compound; space group; case; theory; remark; result; experimental value
Ba4Y2Fe2O11; No. 26; -; r2SCAN+U; -; bulk modulus B_0 101 GPa; -
copper gallium oxide; No. 33; -; HSE06; -; calculated band gap 1.4 eV; band gap 1.47 eV (powder, diffuse reflectance absorption edge)
NbRh3Ga2; No. 123; -; HSE06; -; minimum optical phonon frequency ω_min at the Γ point (imaginary modes negative) 95.05 cm^-1; -
PuClF2; No. 63; -; r2SCAN shifted to the HSE06 gap; -; "index of refraction for a-polarized light (589 nm) 1.77; b-axis refractive index at 589 nm 1.88; refractive index n_c at 589 nm 1.71"; -
Sr2CaSn8; No. 12; -; r2SCAN; -; cell volume per atom 31 Å3/atom; -
La2Rh4ZnGe3; P-4m2; -; r2SCAN; -; "C11 169 GPa; C12 118 GPa; C13 121 GPa; C33 172 GPa; C44 46.0 GPa; C66 36.1 GPa"; -
palladium sesquioxide; No. 12; -; r2SCAN; -; C46 10.2 GPa; -
K3BP2; No. 15; -; MACE-MPA-0 (machine-learned potential); -; formation energy per atom -0.4 eV atom⁻¹; -
HfZr4C4 (31-2); No. 12; -; r2SCAN; -; E_vac − E_F 3.4 eV; -
Cd2SeS; No. 156; -; HSE06 with spin–orbit coupling; -; Seebeck coefficient at zero doping and 900 K with 1/τ(E) ∝ DOS(E) -913 μV/K; -
LiCaCoF6; C2/c; -; r2SCAN+U; -; "electron density-of-states effective mass 30 m₀; CB effective density of states at 300 K 4.1e+21 cm^-3; CB1–CB2 separation within the CBM spin channel 0.20 eV; hole mass 12 m₀; valence band DOS mass 8.7 m₀; effective density of states in the valence band at 300 K 6.4e+20 cm^-3"; -
Zn4B6O13; I-43m; Be on B's site, in the growth that favours it most; r2SCAN with HSE06 band edges; further charges may be stable; formation energy (E_F = E_g/2) 0.82 eV; -